| crystal | space group | system | experiment | functional | calculated band gap [eV] |
|---|---|---|---|---|---|
| hexagonal Zr2VC | No. 187 | lattice parameters set to Zr2TiC values | - | optB88-vdW | 0.00 |
| Ga2BPAs2 | Imm2 | +2% biaxial strain in the (001) plane | - | SOGGA11-X | 2.73 |
| Li4Ce3Ge4 | Immm | - | - | r2SCAN | 0.00 |
| rhombohedral K2TlScF6 | No. 148 | - | - | HSE06 | 6.08 |
| Ga7P3As3Sb | Imm2 | on the lattice of In7P3As3Sb | - | TM | 0.00 |
| tetragonal Bi5SiS4 | No. 87 | - | - | PBEsol | 0.00 |
| tetragonal HfTa4Ir5(110) surface | No. 123 | thickness t = 6.1 Å | - | HSEsol | 0.00 |
| orthorhombic GeCu2O4 | No. 70 | +2% (110) biaxial strain | - | HSE06 | 3.21 |
| rhombohedral La(HCO2)3 (lanthanum formate) | No. 160 | - | - | r2SCAN | 4.75 |
| triclinic Y11AgNb3ReO28 | No. 1 | - | - | HSE06 | 2.03 |
| tetragonal AgIn3P2Te2 | No. 115 | - | - | evGW0 | 0.79 |
| monoclinic Cr2TiSe4 | No. 8 | - | - | r2SCAN | 0.00 |
| triclinic C6H13N3O11P2Zn2 | No. 2 | - | - | r2SCAN+rVV10 | 5.04 |
| orthorhombic FeGe2 (iron digermanide) | No. 69 | - | FeGe2 (I4/mcm): band gap 0 eV (metallic, no gap) | HISS | 0.00 |
| rhombohedral Rb3(CO3)F | No. 167 | - | - | evGW0 | 7.56 |
| GeTeS4 | P1 | - | - | r2SCAN+rVV10 | 1.71 |
| CsGaGeSe3 | Cmcm | - | - | r2SCAN+rVV10 | 0.60 |
| cubic CoAl7 | No. 225 | - | - | PBEsol | 0.00 |
| orthorhombic ordered Cs0.5Rb0.5F | No. 62 | - | - | HSE06 | 7.25 |
| CaAgP | P4/nmm | - | - | HSE06 | 0.86 |
| orthorhombic NaFe(TeO3)2 | No. 61 | - | - | r2SCAN+U | 2.48 |
| monoclinic K3Ag2AuCl6 | No. 12 | - | - | HSE06 | 4.92 |
| KNBr | C2/m | - | - | HSE06 | 5.36 |
| tetragonal Sc5RuIr4 | No. 123 | - | - | r2SCAN | 0.00 |
| La3RuZn2 | P4/mmm | - | - | HSE06 | 0.00 |
| tetragonal ordered InAs0.5P0.5 | No. 129 | m/n superlattice, m = 2, n = 2 | - | PBEsol | 0.00 |
| rhombohedral Pd3Si4 | No. 166 | - | - | OFR2 | 0.00 |
| tetragonal CoAsO4 | No. 109 | - | - | GW (G0W0 from r2SCAN) | 2.12 |
| LaCuO3 | R-3c | -0.5% biaxial strain in the (0001) plane | - | PBEsol+DMFT | 0.00 |
| Cs6RbSiAs7S15 | P1 | - | - | HSE06 | 2.76 |
| tetragonal Ba3Mg2Zn | No. 123 | - | - | HISS+SOC | 0.00 |
| monoclinic Rb2CrU2Se6 | No. 12 | - | - | HSE06 | 0.39 |